[r²SCAN] InRu2Zr3 (P4/mmm): convex hull distance ΔE_hull = 56 meV/atom, cohesive energy Ec = 5.91 eV atom⁻¹, total DOS at the Fermi energy = 0.42 per eV per atom, bare electronic specific heat coefficient γ = 5.94 mJ/(mol K²), density ρ = 8.61 g/cm3
[PBEsol+DMFT] A15 V3Ge (Pm-3n), -1.5% uniaxial strain along [110]: γ = 21.828 mJ/(mol K²); vs experiment: V3Ge (Pm-3n): Sommerfeld coefficient 32.32 mJ/(mol K²) (by relaxation calorimetry, on a polycrystal)